First-principles data

DFT-r2SCAN predicts that Ca₃Pd₂Al₉ (Immm, orthorhombic) has an energy above the ground-state hull of 66 meV/atom, a cohesive energy of 3.84 eV/atom, a DOS at EF of 0.32 per eV per atom, a bare Sommerfeld coefficient of 10.6 mJ/(mol K²) and a calculated density of 3.54 g/cm³.

DFT-r2SCAN gives ordered CsCd₀.₅Zn₁.₅F₆ (R3̄m, rhombohedral) an energy above the ground-state hull of 10 meV/atom, a cohesive energy of 3.41 eV/atom, a DOS at EF of 0.23 per eV per atom, a bare Sommerfeld coefficient of 4.95 mJ/(mol K²) and a calculated density of 4.61 g/cm³.

DFT-r2SCAN predicts that Sc3MnRu4 (P4/mmm) has an energy above the ground-state hull of 28 meV/atom, a cohesive energy of 5.49 eV/atom, a DOS at EF of 0.59 per eV per atom, a bare Sommerfeld coefficient of 11.04 mJ/(mol K²) and a calculated density of 7.93 g/cm³.

DFT-r2SCAN gives NbMnGaC (P-3m1) an energy above the ground-state hull of 85 meV/atom, a cohesive energy of 5.38 eV/atom, a DOS at EF of 0.40 per eV per atom, a bare Sommerfeld coefficient of 3.80 mJ/(mol K²) and a calculated density of 7.33 g/cm³.

DFT-r2SCAN gives Mn₆Co₅Ga (Cmmm, orthorhombic) an energy above the ground-state hull of 26 meV/atom, a cohesive energy of 4.01 eV/atom, a DOS at EF of 0.39 per eV per atom, a bare Sommerfeld coefficient of 11.2 mJ/(mol K²) and a calculated density of 7.82 g/cm³.

DFT-r2SCAN gives MnCuZn₂ (P4/mmm, tetragonal) an energy above the ground-state hull of 24 meV/atom, a cohesive energy of 2.61 eV/atom, a DOS at EF of 0.33 per eV per atom, a bare Sommerfeld coefficient of 3.08 mJ/(mol K²) and a calculated density of 7.71 g/cm³.

r2SCAN+rVV10 predicts that K3Sb2 (C2/c) has an energy above the ground-state hull of 26 meV/atom, a cohesive energy of 2.21 eV/atom, a DOS at EF of 0.78 per eV per atom, a bare Sommerfeld coefficient of 9.15 mJ/(mol K²), a calculated density of 3.13 g/cm³ and a formation energy per atom including spin-orbit coupling of -0.550 eV/atom.

DFT-r2SCAN predicts that Ta6Mo (R-3m) has an energy above the ground-state hull of 29 meV/atom, a cohesive energy of 7.67 eV/atom, a DOS at EF of 1.10 per eV per atom, a bare Sommerfeld coefficient of 18.06 mJ/(mol K²), a calculated density of 15.89 g/cm³ and a formation energy per atom including spin-orbit coupling of -0.049 eV/atom.

DFT-r2SCAN gives LaYMgGa (F4̄3m, cubic) an energy above the ground-state hull of 78 meV/atom, a cohesive energy of 3.52 eV/atom, a DOS at EF of 0.66 per eV per atom, a bare Sommerfeld coefficient of 6.20 mJ/(mol K²) and a calculated density of 5.03 g/cm³.

DFT-r2SCAN predicts that YPdAu (I4mm, tetragonal) has an energy above the ground-state hull of 39 meV/atom, a cohesive energy of 4.77 eV/atom, a DOS at EF of 0.47 per eV per atom, a bare Sommerfeld coefficient of 3.30 mJ/(mol K²), a calculated density of 10.85 g/cm³ and a formation energy per atom including spin-orbit coupling of -0.888 eV/atom.

DFT-r2SCAN gives Y₂Ni₄CuP₃ (P4̄m2, tetragonal) an energy above the ground-state hull of 45 meV/atom, a cohesive energy of 5.04 eV/atom, a DOS at EF of 0.46 per eV per atom, a bare Sommerfeld coefficient of 10.8 mJ/(mol K²) and a calculated density of 6.70 g/cm³.

DFT-r2SCAN gives Zr2AlSi2 (Immm) an energy above the ground-state hull of 4 meV/atom, a cohesive energy of 5.65 eV/atom, a DOS at EF of 0.41 per eV per atom, a bare Sommerfeld coefficient of 4.80 mJ/(mol K²) and a calculated density of 5.14 g/cm³.

Experiment gives Nb5Se4 (I4/m) a Sommerfeld coefficient of 18.09 mJ/(mol K²) (at a low temperature, by heat capacity, on a polycrystal). DFT-r2SCAN gives Nb5Se4 (I4/m) an energy above the ground-state hull of 12 meV/atom, a cohesive energy of 5.50 eV/atom, a DOS at EF of 0.53 per eV per atom, a bare Sommerfeld coefficient of 11.34 mJ/(mol K²) and a calculated density of 7.60 g/cm³.

DFT-r2SCAN predicts that MgTa4Se8 (P63/mmc) has an energy above the ground-state hull of 0.0 meV/atom, a cohesive energy of 5.17 eV/atom, a DOS at EF of 0.22 per eV per atom, a bare Sommerfeld coefficient of 6.8 mJ/(mol K²), a calculated density of 8.12 g/cm³ and a formation energy per atom including spin-orbit coupling of -1.034 eV/atom.

DFT-r2SCAN gives CaIrGe₃ (I4mm, tetragonal) an energy above the ground-state hull of 1 meV/atom, a cohesive energy of 4.70 eV/atom, a DOS at EF of 0.32 per eV per atom, a bare Sommerfeld coefficient of 3.75 mJ/(mol K²), a calculated density of 7.67 g/cm³ and a formation energy per atom including spin-orbit coupling of -0.529 eV/atom.

DFT-r2SCAN gives MgZrSn (P4/nmm, tetragonal) an energy above the ground-state hull of 77 meV/atom, a cohesive energy of 3.92 eV/atom, a DOS at EF of 0.42 per eV per atom, a bare Sommerfeld coefficient of 2.94 mJ/(mol K²), a calculated density of 5.84 g/cm³ and a formation energy per atom including spin-orbit coupling of -0.367 eV/atom.